At the r2SCAN+rVV10 level, CaSr5S6 (#12) shows a band-gap shift per unit pressure of -37.6 meV/GPa, a calculated volume deformation potential of the band gap aV of 2.09 eV, a calculated V(∂Eg^dir/∂V) of 1.55 eV and a bulk modulus B of 55.5 GPa.

At the r2SCAN level, NaLaC2O6 (#26) shows a band-gap shift per unit pressure of 68.3 meV/GPa, a calculated volume deformation potential of the band gap aV of -5.18 eV, a calculated V(∂Eg^dir/∂V) of -5.31 eV and a bulk modulus B of 75.9 GPa.

At the r2SCAN level, Ba2AgSi3 (Fddd) shows a band-gap shift per unit pressure of 9.0 meV/GPa, a calculated volume deformation potential of the band gap aV of -0.49 eV, a calculated V(∂Eg^dir/∂V) of -0.84 eV and a bulk modulus B of 54.3 GPa.

According to r2SCAN, Sn2Mg2BaO7 (#139) has a band-gap shift per unit pressure of 64.8 meV/GPa, a calculated volume deformation potential of the band gap aV of -9.99 eV, a calculated V(∂Eg^dir/∂V) of -10.2 eV and a bulk modulus B of 154 GPa.

At the r2SCAN level, chalcopyrite ZnSnN2 (I-42d) shows a band-gap shift per unit pressure of 16.0 meV/GPa, a calculated volume deformation potential of the band gap aV of -2.42 eV, a calculated V(∂Eg^dir/∂V) of -2.42 eV and a bulk modulus B of 151 GPa.

According to r2SCAN, BaGeOF4 (#57) has a band-gap shift per unit pressure of 66.8 meV/GPa, a calculated volume deformation potential of the band gap aV of -4.50 eV, a calculated V(∂Eg^dir/∂V) of -4.50 eV and a bulk modulus B of 67.3 GPa.

At the r2SCAN+rVV10 level, CuTa2F12 (P-1) shows a band-gap shift per unit pressure of -47.3 meV/GPa, a calculated volume deformation potential of the band gap aV of 1.15 eV, a calculated V(∂Eg^dir/∂V) of 1.14 eV, a logarithmic volume derivative of the magnetic moment of 0.02 and a bulk modulus B of 24.4 GPa.

At the r2SCAN level, post-aragonite BaCO3 shows a band-gap shift per unit pressure of 20.5 meV/GPa, a calculated volume deformation potential of the band gap aV of -1.28 eV, a calculated V(∂Eg^dir/∂V) of -1.88 eV and a bulk modulus B of 62.7 GPa. Experimentally, BaCO3 (Pnma) has a bulk modulus of 48 GPa (powder, high-pressure X-ray diffraction).

According to r2SCAN+rVV10, CuC3H6S3I (#2) has a band-gap shift per unit pressure of -44.2 meV/GPa, a calculated volume deformation potential of the band gap aV of 0.62 eV, a calculated V(∂Eg^dir/∂V) of 0.99 eV and a bulk modulus B of 14.0 GPa.

At the r2SCAN level, BeMgSi2As4 (#82) shows a band-gap shift per unit pressure of -25.8 meV/GPa, a calculated volume deformation potential of the band gap aV of 1.89 eV, a calculated V(∂Eg^dir/∂V) of 1.89 eV and a bulk modulus B of 73.4 GPa.

According to r2SCAN+U, Ta4FeNiO12 (#65) has a band-gap shift per unit pressure of -14.1 meV/GPa, a calculated volume deformation potential of the band gap aV of 2.91 eV, a logarithmic volume derivative of the magnetic moment of 0.07 and a bulk modulus B of 207 GPa.

At the r2SCAN+rVV10 level, Ba2GeTe2S2 (#11) shows a band-gap shift per unit pressure of -108 meV/GPa, a calculated volume deformation potential of the band gap aV of 3.43 eV, a calculated V(∂Eg^dir/∂V) of 1.47 eV and a bulk modulus B of 31.7 GPa.